When hexagonal WC [P-6m2] (+1% biaxial strain in the (0001) plane) is calculated with SevenNet-0 (machine-learned potential), the lowest zone-center optical phonon frequency (negative if imaginary) is 393.6 cm-1.

We ran HSE06 on beta-PbO [Pbcm, No. 57] and found that its theoretical minimum direct band gap is 3.46 eV. In the lab, PbO (P4/nmm) shows a smallest direct gap of 2.84 eV (300 K, optical absorption).

We ran r2SCAN+rVV10 on the cesium gadolinium beryllium telluride CsGdBeTe3 [Cmcm, No. 63] and found that its G-modulus is 13 GPa and its E-modulus is 32 GPa.

When Zr(SeO3)F2 [Pnma] is calculated with r2SCAN, the ΔEf is -2.59 eV atom⁻¹.

When Cd3 O8 P2 Zn2 [P2_1/c, No. 14] is calculated with r2SCAN+rVV10, the net magnetization is 0.00 μB per atom.

When Zr2Ag [I4/mmm] (+0.75% biaxial strain in the (001) plane) is calculated with PBEsol, the theoretical band gap is 0.00 eV.

We ran Stillinger-Weber (force field) on Hg1 S2 Te1 Zn2 [P3m1, No. 156] and found that its lowest zone-center optical phonon frequency (negative if imaginary) is 55.25 cm-1.

We ran PBEsol with the coupling to phonons on TlInPb2 intermetallic [R-3m, No. 166] and found that its electronic heat capacity coefficient γel is 8.47 mJ/(mol K²).

We ran Boltzmann equation in PET-MAD, on a structure that the potential relaxed and DFT didn't on CsCdP [P4/nmm] (temperature: 300) and found that its Tr(κL)/3 at 300 K (BTE, ML interatomic potential) is 1.97 W/(m K), its κph at 300 K along the most thermally conductive direction, from the BTE using a machine learning potential (MLP) is 2.51 W/(m K), its lattice thermal conductivity along the least conductive direction at 300 K (BTE, machine-learned potential) is 0.90 W/(m K), its max/min LTC anisotropy at 300 K (MLIP-BTE) is 2.80, its mean lattice contribution to the thermal conductivity at 300 K with all elements monoisotopic (Boltzmann equation, machine-learnt potential) is 1.99 W/(m K) and its mode-averaged relative phonon linewidth ⟨Γ/ω⟩ (MLFF + BTE, 300 K) is 2.3 %.

We ran r2SCAN on the calcium aluminum silicide Ca2AlSi2 [P4/mbm, No. 127] and found that its mean atomic volume is 21.5 Å³/atom.

We ran r2SCAN+rVV10 on P1 Se1 Th1 [I4/mmm, No. 139] and found that its net magnetization is 0.00 μB per atom.

When a nanosheet of cadmium chloride CdCl2 [R-3m, No. 166] (1 ML) is calculated with rVV10, the energy of cleavage is 0.25 J m⁻².